First-principles data

dinickel germanide (Ni<sub>2</sub>Ge) (P4/nmm, no. 129) by DFT (r2SCAN) → incompressibility 180 GPa
hexagonal lithium zinc antimonide (P6<sub>3</sub>mc, no. 186) by DFT (r2SCAN) → incompressibility 51 GPa
RbNaHfF<sub>6</sub> (P-31c, no. 163) by DFT (r2SCAN) → incompressibility 22 GPa
ScF3 (Pm-3m) by SCAN → incompressibility 103 GPa [expt.: bulk modulus 61 GPa (290 K, neutron powder diffraction)]
ThMn12-type titanium dodecaberyllide by optB86b-vdW → incompressibility 127 GPa [expt.: bulk modulus 134 GPa (298 K, adiabatic)]
BaMn<sub>2</sub>VO<sub>4</sub>(AsO<sub>4</sub>) (I-42d, no. 122) by r2SCAN+U → incompressibility 88 GPa
InGaAlN<sub>3</sub> (Cm, no. 8) by DFT-PBEsol → incompressibility 172 GPa
SmPdGe (Pnma) by DFT (r2SCAN) → incompressibility 106 GPa
BaSnO3 (P63/mmc) by DFT (r2SCAN) → incompressibility 146 GPa [expt.: BaSnO3 (cubic, Pm-3m): bulk modulus 145.87 GPa (ceramic, 298 K, about 95% dense, derived from measured E and G)]
SmMn<sub>2</sub>Sn<sub>2</sub> (I4/mmm, no. 139) by SevenNet-0 (machine-learned potential) (remark: not the ground state) → incompressibility 61 GPa
YGa(BO<sub>3</sub>)<sub>2</sub> (C2, no. 5) by r2SCAN+rVV10 → incompressibility 99 GPa
Sr<sub>2</sub>Rh<sub>12</sub>Si<sub>7</sub> (P-6, no. 174) by DFT (r2SCAN) → incompressibility 184 GPa
rhombohedral bismuth iron oxide by vdW-DF-cx, Reuss's bound, as under hydrostatic pressure → incompressibility 112 GPa [expt.: bulk modulus 100 GPa (powder, synchrotron XRD in a diamond anvil cell at room temperature)]
KLaTa2O7 (P4122) by DFT-PBEsol → incompressibility 159 GPa
TiVGaN (P6<sub>3</sub>mc, no. 186) by DFT (r2SCAN) → incompressibility 167 GPa
BaZn<sub>2</sub>AlSn (I4mm, no. 107) by DFT (r2SCAN) → incompressibility 51 GPa